| compound | space group | measured | theory | result |
|---|---|---|---|---|
| Tm₂BeB₃C₂ | Pmc2₁, orthorhombic | - | first-order quasi-harmonic phonons in HSE06 (with r2SCAN's k-mesh correction) | mean linear thermal expansion at 300 K by HSE06 6.4 10⁻⁶/K; mean linear thermal expansion from 300 to 1000 K by HSE06 8.2 10⁻⁶/K; mean Grüneisen parameter at 300 K by HSE06 1.28; thermal pressure coefficient at 300 K by HSE06 3.19 MPa/K; Reuss bulk modulus at 300 K by HSE06 163.8 GPa; heat capacity at constant pressure at 300 K by HSE06 128.8 J/(mol K) |
| calcite-type indium borate (InBO3) | - | bulk modulus 158 GPa (synchrotron powder XRD in a diamond anvil cell at room temperature) | first-order quasi-harmonic phonons in HSE06 (with r2SCAN's k-mesh correction) | mean linear thermal expansion at 300 K by HSE06 5.1 10⁻⁶/K; mean linear thermal expansion from 300 to 1000 K by HSE06 6.4 10⁻⁶/K; mean Grüneisen parameter at 300 K by HSE06 0.98; thermal pressure coefficient at 300 K by HSE06 2.45 MPa/K; Reuss bulk modulus at 300 K by HSE06 160.4 GPa; heat capacity at constant pressure at 300 K by HSE06 79.5 J/(mol K) |
| ZrW₂N₄ | Cc, monoclinic | - | first-order quasi-harmonic phonons in HSE06 (with r2SCAN's k-mesh correction) | mean linear thermal expansion at 300 K by HSE06 3.4 10⁻⁶/K; mean linear thermal expansion from 300 to 1000 K by HSE06 4.4 10⁻⁶/K; mean Grüneisen parameter at 300 K by HSE06 1.16; thermal pressure coefficient at 300 K by HSE06 2.87 MPa/K; Reuss bulk modulus at 300 K by HSE06 280.1 GPa; heat capacity at constant pressure at 300 K by HSE06 119.7 J/(mol K) |
| ZrSiO₄ (zirconium silicate) | I4₁/amd, tetragonal | linear thermal expansion coefficient 4.5 10⁻⁶/K (zircon, 298 to 623 K), Grüneisen parameter 0.99 (zircon, from thermal expansion, bulk modulus and specific heat, from elastic constants), bulk modulus 229.3 GPa (single crystal, 295 K, Voigt-Reuss-Hill average of measured adiabatic elastic constants), heat capacity 101 J/(mol K) (zircon, 294 to 324 K) | first-order quasi-harmonic phonons in HSE06 (with r2SCAN's k-mesh correction) | mean linear thermal expansion at 300 K by HSE06 2.9 10⁻⁶/K; mean linear thermal expansion from 300 to 1000 K by HSE06 4.0 10⁻⁶/K; mean Grüneisen parameter at 300 K by HSE06 0.76; thermal pressure coefficient at 300 K by HSE06 1.91 MPa/K; Reuss bulk modulus at 300 K by HSE06 217.6 GPa; heat capacity at constant pressure at 300 K by HSE06 99.6 J/(mol K) |
| delafossite copper gallium oxide (CuGaO2) | - | bulk modulus 202 GPa (delafossite, powder) | first-order quasi-harmonic phonons in HSE06 (with r2SCAN's k-mesh correction) | mean linear thermal expansion at 300 K by HSE06 7.0 10⁻⁶/K; mean linear thermal expansion from 300 to 1000 K by HSE06 8.5 10⁻⁶/K; mean Grüneisen parameter at 300 K by HSE06 1.14; thermal pressure coefficient at 300 K by HSE06 3.30 MPa/K; Reuss bulk modulus at 300 K by HSE06 156.2 GPa; heat capacity at constant pressure at 300 K by HSE06 78.0 J/(mol K) |
| perovskite calcium hafnate (CaHfO3) | - | linear thermal expansion coefficient 7 10⁻⁶/K (283 to 1573 K) | first-order quasi-harmonic phonons in HSE06 (with r2SCAN's k-mesh correction) | mean linear thermal expansion at 300 K by HSE06 8.1 10⁻⁶/K; mean linear thermal expansion from 300 to 1000 K by HSE06 9.3 10⁻⁶/K; mean Grüneisen parameter at 300 K by HSE06 1.53; thermal pressure coefficient at 300 K by HSE06 3.98 MPa/K; Reuss bulk modulus at 300 K by HSE06 162.0 GPa; heat capacity at constant pressure at 300 K by HSE06 101.5 J/(mol K) |
| orthorhombic LaGaO3 | Pnma | linear thermal expansion coefficient 9 10⁻⁶/K (orthorhombic), bulk modulus 165 GPa (second-order Birch-Murnaghan fit to published V-P data) | first-order quasi-harmonic phonons in HSE06 (with r2SCAN's k-mesh correction) | mean linear thermal expansion at 300 K by HSE06 7.4 10⁻⁶/K; mean linear thermal expansion from 300 to 1000 K by HSE06 8.8 10⁻⁶/K; mean Grüneisen parameter at 300 K by HSE06 1.35; thermal pressure coefficient at 300 K by HSE06 3.84 MPa/K; Reuss bulk modulus at 300 K by HSE06 169.6 GPa; heat capacity at constant pressure at 300 K by HSE06 102.5 J/(mol K) |
| Sr₆Mg₂₃ | Fm3̄m, cubic | volume 28.60 Å³/atom (diffraction) | first-order quasi-harmonic phonons in HSE06 (with r2SCAN's k-mesh correction) | mean linear thermal expansion at 300 K by HSE06 22.3 10⁻⁶/K; mean Grüneisen parameter at 300 K by HSE06 1.34; thermal pressure coefficient at 300 K by HSE06 1.85 MPa/K; Reuss bulk modulus at 300 K by HSE06 26.3 GPa; heat capacity at constant pressure at 300 K by HSE06 719 J/(mol K); volume at 300 K with vibrations by HSE06 29.41 Å³ per atom |
| Pm₃Pd₂₀P₆ | Fm3̄m, cubic | - | first-order quasi-harmonic phonons in HSE06 (with r2SCAN's k-mesh correction) | mean linear thermal expansion at 300 K by HSE06 13.5 10⁻⁶/K; mean linear thermal expansion from 300 to 1000 K by HSE06 14.1 10⁻⁶/K; mean Grüneisen parameter at 300 K by HSE06 2.56; thermal pressure coefficient at 300 K by HSE06 6.40 MPa/K; Reuss bulk modulus at 300 K by HSE06 151.4 GPa; heat capacity at constant pressure at 300 K by HSE06 713 J/(mol K) |
| CaDyScSe₄ | P2/m, monoclinic | - | first-order quasi-harmonic phonons in HSE06 (with r2SCAN's k-mesh correction) | mean linear thermal expansion at 300 K by HSE06 11.0 10⁻⁶/K; mean linear thermal expansion from 300 to 1000 K by HSE06 11.5 10⁻⁶/K; mean Grüneisen parameter at 300 K by HSE06 1.052; thermal pressure coefficient at 300 K by HSE06 1.51 MPa/K; Reuss bulk modulus at 300 K by HSE06 44.7 GPa; heat capacity at constant pressure at 300 K by HSE06 168.7 J/(mol K) |
| CuNbO₃ | R3c, rhombohedral | - | first-order quasi-harmonic phonons in HSE06 (with r2SCAN's k-mesh correction) | mean linear thermal expansion at 300 K by HSE06 2.6 10⁻⁶/K; mean linear thermal expansion from 300 to 1000 K by HSE06 3.2 10⁻⁶/K; mean Grüneisen parameter at 300 K by HSE06 0.41; thermal pressure coefficient at 300 K by HSE06 1.23 MPa/K; Reuss bulk modulus at 300 K by HSE06 157.9 GPa; heat capacity at constant pressure at 300 K by HSE06 100.5 J/(mol K) |
| perovskite SmRhO₃ | - | - | first-order quasi-harmonic phonons in HSE06 (with r2SCAN's k-mesh correction) | mean linear thermal expansion at 300 K by HSE06 6.7 10⁻⁶/K; mean linear thermal expansion from 300 to 1000 K by HSE06 8.0 10⁻⁶/K; mean Grüneisen parameter at 300 K by HSE06 1.51; thermal pressure coefficient at 300 K by HSE06 4.10 MPa/K; Reuss bulk modulus at 300 K by HSE06 200.8 GPa; heat capacity at constant pressure at 300 K by HSE06 97.5 J/(mol K) |
| L12 Ni₃Ge | Pm3̄m, cubic | - | first-order quasi-harmonic phonons in HSE06 (with r2SCAN's k-mesh correction) | mean linear thermal expansion at 300 K by HSE06 13.05 10⁻⁶/K; mean linear thermal expansion from 300 to 1000 K by HSE06 13.8 10⁻⁶/K; mean Grüneisen parameter at 300 K by HSE06 2.30; thermal pressure coefficient at 300 K by HSE06 8.06 MPa/K; Reuss bulk modulus at 300 K by HSE06 198.9 GPa; heat capacity at constant pressure at 300 K by HSE06 96.0 J/(mol K) |
| Sc₂Si₂O₇ (scandium disilicate) | P2₁/c, monoclinic | Sc2Si2O7 (C2/m): linear thermal expansion coefficient 5.4 10⁻⁶/K (polycrystal, 295 to 1523 K, dilatometry up to 1250 °C) | first-order quasi-harmonic phonons in HSE06 (with r2SCAN's k-mesh correction) | mean linear thermal expansion at 300 K by HSE06 3.6 10⁻⁶/K; mean linear thermal expansion from 300 to 1000 K by HSE06 5.0 10⁻⁶/K; mean Grüneisen parameter at 300 K by HSE06 0.71; thermal pressure coefficient at 300 K by HSE06 1.69 MPa/K; Reuss bulk modulus at 300 K by HSE06 154.6 GPa; heat capacity at constant pressure at 300 K by HSE06 183 J/(mol K) |
| AlSbO₄ (aluminum antimonate) | Cmmm, orthorhombic | - | first-order quasi-harmonic phonons in HSE06 (with r2SCAN's k-mesh correction) | mean linear thermal expansion at 300 K by HSE06 4.5 10⁻⁶/K; mean linear thermal expansion from 300 to 1000 K by HSE06 6.1 10⁻⁶/K; mean Grüneisen parameter at 300 K by HSE06 1.03; thermal pressure coefficient at 300 K by HSE06 2.85 MPa/K; Reuss bulk modulus at 300 K by HSE06 209.8 GPa; heat capacity at constant pressure at 300 K by HSE06 102.0 J/(mol K) |
| Mg₂GeO₄ (magnesium orthogermanate) | I4̄2d, tetragonal | Mg2GeO4 (olivine, Pnma): bulk modulus 122.6 GPa (298 K) | first-order quasi-harmonic phonons in HSE06 (with r2SCAN's k-mesh correction) | mean linear thermal expansion at 300 K by HSE06 2.0 10⁻⁶/K; mean linear thermal expansion from 300 to 1000 K by HSE06 3.7 10⁻⁶/K; mean Grüneisen parameter at 300 K by HSE06 0.27; thermal pressure coefficient at 300 K by HSE06 0.65 MPa/K; Reuss bulk modulus at 300 K by HSE06 107.9 GPa; heat capacity at constant pressure at 300 K by HSE06 124.6 J/(mol K) |
| K₄Zn₃F₁₀ | I4/mmm, tetragonal | - | first-order quasi-harmonic phonons in HSE06 (with r2SCAN's k-mesh correction) | mean linear thermal expansion at 300 K by HSE06 21.5 10⁻⁶/K; mean Grüneisen parameter at 300 K by HSE06 1.46; thermal pressure coefficient at 300 K by HSE06 3.79 MPa/K; Reuss bulk modulus at 300 K by HSE06 55.1 GPa; heat capacity at constant pressure at 300 K by HSE06 398 J/(mol K); volume at 300 K with vibrations by HSE06 14.76 Å³ per atom |
| CaPdAlSi₂ | I4̄m2, tetragonal | - | first-order quasi-harmonic phonons in HSE06 (with r2SCAN's k-mesh correction) | mean linear thermal expansion at 300 K by HSE06 14.2 10⁻⁶/K; mean linear thermal expansion from 300 to 1000 K by HSE06 15.2 10⁻⁶/K; mean Grüneisen parameter at 300 K by HSE06 1.95; thermal pressure coefficient at 300 K by HSE06 4.10 MPa/K; Reuss bulk modulus at 300 K by HSE06 92.9 GPa; heat capacity at constant pressure at 300 K by HSE06 115.0 J/(mol K) |
| Cu₃Ge (copper germanide) | P6₃/mmc, hexagonal | - | first-order quasi-harmonic phonons in HSE06 (with r2SCAN's k-mesh correction) | mean linear thermal expansion at 300 K by HSE06 20.3 10⁻⁶/K; mean Grüneisen parameter at 300 K by HSE06 2.34; thermal pressure coefficient at 300 K by HSE06 7.32 MPa/K; Reuss bulk modulus at 300 K by HSE06 112.6 GPa; heat capacity at constant pressure at 300 K by HSE06 100.8 J/(mol K); volume at 300 K with vibrations by HSE06 13.02 Å³ per atom |
| Mg₃SeS₂ | Cc, monoclinic | - | first-order quasi-harmonic phonons in HSE06 (with r2SCAN's k-mesh correction) | mean linear thermal expansion at 300 K by HSE06 5.7 10⁻⁶/K; mean linear thermal expansion from 300 to 1000 K by HSE06 6.7 10⁻⁶/K; mean Grüneisen parameter at 300 K by HSE06 0.60; thermal pressure coefficient at 300 K by HSE06 0.93 MPa/K; Reuss bulk modulus at 300 K by HSE06 54.3 GPa; heat capacity at constant pressure at 300 K by HSE06 133.8 J/(mol K) |
| FeB-type titanium monosilicide (TiSi) | - | linear thermal expansion coefficient 8.82 10⁻⁶/K (orthorhombic), heat capacity 45.4 J/(mol K) (298 K) | first-order quasi-harmonic phonons in HSE06 (with r2SCAN's k-mesh correction) | mean linear thermal expansion at 300 K by HSE06 7.5 10⁻⁶/K; mean linear thermal expansion from 300 to 1000 K by HSE06 8.56 10⁻⁶/K; mean Grüneisen parameter at 300 K by HSE06 1.49; thermal pressure coefficient at 300 K by HSE06 3.55 MPa/K; Reuss bulk modulus at 300 K by HSE06 156.1 GPa; heat capacity at constant pressure at 300 K by HSE06 42.4 J/(mol K) |
| NaCuO₂ (sodium cuprate(III)) | C2/m, monoclinic | volume 11.44 Å³/atom (diffraction) | first-order quasi-harmonic phonons in HSE06 (with r2SCAN's k-mesh correction) | mean linear thermal expansion at 300 K by HSE06 19.2 10⁻⁶/K; mean Grüneisen parameter at 300 K by HSE06 1.05; thermal pressure coefficient at 300 K by HSE06 2.87 MPa/K; Reuss bulk modulus at 300 K by HSE06 48.3 GPa; heat capacity at constant pressure at 300 K by HSE06 78.8 J/(mol K); volume at 300 K with vibrations by HSE06 11.83 Å³ per atom |
| Si2ON2 | Cmc21 | linear thermal expansion coefficient 4.3 10⁻⁶/K (ceramic, 298 to 1273 K) | first-order quasi-harmonic phonons in HSE06 (with r2SCAN's k-mesh correction) | mean linear thermal expansion at 300 K by HSE06 0.8 10⁻⁶/K; mean linear thermal expansion from 300 to 1000 K by HSE06 2.2 10⁻⁶/K; mean Grüneisen parameter at 300 K by HSE06 0.19; thermal pressure coefficient at 300 K by HSE06 0.35 MPa/K; Reuss bulk modulus at 300 K by HSE06 149.3 GPa; heat capacity at constant pressure at 300 K by HSE06 68.0 J/(mol K) |
| RhBO₃ | R3̄c, rhombohedral | - | first-order quasi-harmonic phonons in HSE06 (with r2SCAN's k-mesh correction) | mean linear thermal expansion at 300 K by HSE06 3.9 10⁻⁶/K; mean linear thermal expansion from 300 to 1000 K by HSE06 5.4 10⁻⁶/K; mean Grüneisen parameter at 300 K by HSE06 0.96; thermal pressure coefficient at 300 K by HSE06 2.59 MPa/K; Reuss bulk modulus at 300 K by HSE06 220.3 GPa; heat capacity at constant pressure at 300 K by HSE06 72.5 J/(mol K) |